First-principles data

formula  symmetry  system  theory  remark  result  experiment
monoclinic NiP2  C2/c  on the r2SCAN structure  HISS  -  calculated Eg 1.4 eV  band gap = 0.73 eV (optical absorption edge at room temperature)
Al2LiO6Ta  #58  -  DFT (LDA)  -  directional harmonic mean hole mass ⟨1/mh*⟩⁻¹ 1.663 m0  -
Mg2Au4Al3  Cmce  -  DFT (r2SCAN)  -  Au 5d contribution to N(EF) in states per eV per Au atom 0.071; Al 3p contribution to N(EF) in states per eV per Al atom 0.39  -
Ba3N2O12Si6  #147  free carriers (electrons)  HSE06 + spin-orbit coupling  -  Seebeck coefficient α for a doping density of 1e+18/cm³ at 900 K -545 uV/K; Seebeck coefficient α for a doping density of 1e+19/cm³ at 900 K -348 uV/K; Seebeck coefficient α for a doping density of 1e+20/cm³ at 900 K -164 uV/K  -
SrGaSn  P3m1  -  DFT (r2SCAN)  -  unscreened free-carrier plasma energy ħω_p 3.64 eV; lowest unscreened intraband plasma energy over electric-field directions 3.56 eV; lowest volume plasmon energy Ep 11.86 eV; interband absorption edge 0.62 eV; total solar absorptance of an opaque surface 55 %; visible light transmittance of a 10 nm film 29 %  -
Ir3Ti2Zr  #123  193Ir Mössbauer effect  DFT (r2SCAN)  -  site-averaged isomer shift δIS (rel. to Ir metal) 1.23 mm/s  -
As2MnO4  #135  -  r2SCAN+U  -  B0 56 GPa  -
RhPb/6H-SiC (000-1) interface  -  -  DFT (r2SCAN)  -  interface energy 0.45 J/m²  -
Ga2Se6Zn3  #146  ε_[0001] = +1%, uniaxial  SG4  -  calculated Eg 1.2 eV  -
AgAu2CsSe2  #12  +1.6% equibiaxial strain in (001), other strain components zero  hybrid DFT (HSE06)  -  average nearest-neighbour interatomic distance 2.689 Å; minimum first-shell distance around Ag 2.528 Å; first-shell Ag bond distance (max.) 2.528 Å  -
Ag2Au4Zn5  #10  -  DFT (r2SCAN)  -  average volume per atom 16 Å³/atom  -
BFe6Ga2  #189  -  DFT (r2SCAN)  -  electronic density of states near the Fermi level (within about 0.4 eV) 0.493 states/eV per atom; spin polarization near EF -59.63 %; maximum local spin moment 2.728 μ_B  -
Bi2Ca2Se5  #164  -  r2SCAN + spin-orbit coupling  The undoped crystal's own electrons and holes change the coefficient by 10 μV/K or more up to 10¹⁸ per cm³ at 600 K and up to 10¹⁹ at 900 K, and the second set's often at heavier doping and lower temperature too. Those values, of which some even have their sign reversed, hang on the gap, and on giving electrons and holes the same relaxation time. r2SCAN usually makes a gap too narrow. HSE06 gives these bands a gap of 0.72 eV  undoped a-axis Seebeck coefficient at room temperature -268 uV/K; undoped a-axis Seebeck coefficient at 600 K -141 uV/K; undoped a-axis Seebeck coefficient at 900 K -122 uV/K; Seebeck tensor component Scc at room temperature without doping -357 uV/K; Seebeck tensor component Scc at 600 K without doping -251 uV/K  -
Lu3MgO  #221  biaxially strained by +1% in the (111) plane  DFT (r2SCAN)  -  lowest zone-centre optic mode frequency (negative when imaginary) 100.0 cm-1  -
Pd8SSi2  #12  -  DFT (r2SCAN)  -  principal component of the electric field gradient at the silicon site -0.81 ×10²¹ V/m²; η of the EFG at Si 0.99; principal component of the electric field gradient at the sulfur site 1.15 ×10²¹ V/m²; η of the EFG at S 0.25; magnitude of the S quadrupole coupling constant 1.93 MHz; highest nuclear quadrupole resonance frequency of sulfur 0.975 MHz  -
AgCu2NbSe4  #111  substitutional gadolinium impurity at the silver site, under the most favorable growth conditions for the defect  r2SCAN+rVV10 with HSE06 band edges  -  formation energy at the VBM for charge state +1 2.15 eV; formation energy at the VBM for charge state 0 3.47 eV; formation energy at the VBM for charge state -1 5.34 eV  -
Cl6Cu2NaNi  #2  -  r2SCAN+U  -  enthalpy of formation -1.0 eV/atom  -
Bi2OSe2  #129  free carriers (electrons)  r2SCAN + spin-orbit coupling  The undoped crystal's own electrons and holes change the coefficient by 10 μV/K or more up to 10¹⁹ per cm³ at 600 K and up to 10¹⁹ at 900 K, and the second set's often at heavier doping and lower temperature too. Those values hang on the gap, and on giving electrons and holes the same relaxation time. r2SCAN usually makes a gap too narrow. HSE06 gives these bands a gap of 0.48 eV  Seebeck coefficient α for a doping density of 1e+18/cm³ at 900 K -102 uV/K; Seebeck coefficient α for a doping density of 1e+19/cm³ at 900 K -190 uV/K; Seebeck coefficient α for a doping density of 1e+20/cm³ at 900 K -168 uV/K; Seebeck coefficient α for a doping density of 1e+21/cm³ at 900 K -79 uV/K  -
Al4Ca2Sr  #71  -  DFT (r2SCAN)  -  unscreened free-carrier plasma energy ħω_p 4.29 eV; lowest unscreened intraband plasma energy over electric-field directions 2.54 eV; lowest volume plasmon energy Ep 11.87 eV; plasmonic figure of merit −ε′/ε″ at 633 nm 0.47; total solar absorptance of an opaque surface 41 %; visible light transmittance of a 10 nm film 33 %  -
Au3Rh3Sc2  #47  -  DFT (r2SCAN)  -  ⟨V_Bader⟩(Sc) 9.7 Å³; ⟨V_Bader⟩(Rh) 17.2 Å³; ⟨V_Bader⟩(Au) 19.2 Å³  -
CdCN2 (cadmium carbodiimide)  #166  cadmium self-interstitial  DD-RSH-CAM  further charges may be stable  (0/2+) level relative to the valence band maximum 1.80 eV; (0/2+) level's depth below the conduction band minimum 2.78 eV  -
AlO5OsSr  #15  -  DFT (r2SCAN)  -  energy above the ground-state hull 14 meV atom⁻¹; cohesive energy Ec 5.87 eV/atom; crystal density 6.25 g/cc; formation enthalpy with spin-orbit coupling -2.408 eV/atom  -
C7H3Cl2N  #12  -  r2SCAN+rVV10  -  electron effective mass mn* (density of states) 4.3 m0; effective density of states at the conduction band edge at room temperature 2.2e+20 cm⁻³; energy separation to the next conduction band 0.00 eV; hole effective mass 8.0 m0; effective hole mass for density of states calculations 7.2 m0; valence band effective density of states Nv at room temperature 4.9e+20 cm⁻³  -
FeRu2Ta3  #123  -  DFT (r2SCAN)  -  Fermi-level DOS including spin-orbit effects 0.54 per eV per atom; SOC-corrected cohesive energy 6.86 eV/atom  -
Cl8HgK2Re  #10  -  hybrid DFT (HSE06)  -  calculated Eg 2.8 eV  -
AmO6Ra2Ta  #87  -  r2SCAN shifted to the HSE06 gap  -  E_onset (direct absorption, α = 1/μm) 3.20 eV; calculated E_onset − Eg 0.27 eV; E_onset (direct absorption, α = 10/μm) 3.24 eV; coefficient of direct absorption for 589 nm light 0.00 per μm; maximum theoretical PV efficiency for a 0.5-micrometer-thick absorber (direct absorption only) 1.5 %  -
Sn2GeSiO8  C2/m  -  DFT (r2SCAN)  -  lowest zone-centre optic mode frequency (negative when imaginary) 129.3 cm-1; mean electronic dielectric constant ε∞ 3.942; polarization-averaged long-wavelength refractive index 1.986  -
Ba4SbSe2  I41/amd  -  r2SCAN+rVV10  -  Ba magnetic moment 0.05 μ_B  -
HoFe2Si2  I4/mmm  -  DFT (r2SCAN)  -  ⟨V_Bader⟩(Ho) 15.2 Å³; ⟨V_Bader⟩(Fe) 13.2 Å³; ⟨V_Bader⟩(Si) 17.7 Å³  -
Bi3Cl4GdO4  #25  -  r2SCAN+rVV10  -  elastic tensor component C11 149 GPa; elastic tensor component C12 70.6 GPa; elastic tensor component C13 41.0 GPa; elastic tensor component C22 147 GPa; elastic tensor component C23 37.3 GPa; elastic tensor component C33 51.1 GPa  -
La2NpRb3Te6  #12  -  r2SCAN+rVV10  -  enthalpy of formation -1.6 eV/atom  -
Ba5Cu2S6  #55  -  r2SCAN+rVV10  -  energy above the ground-state hull 106 meV atom⁻¹; cohesive energy Ec 4.75 eV/atom; crystal density 4.54 g/cc  -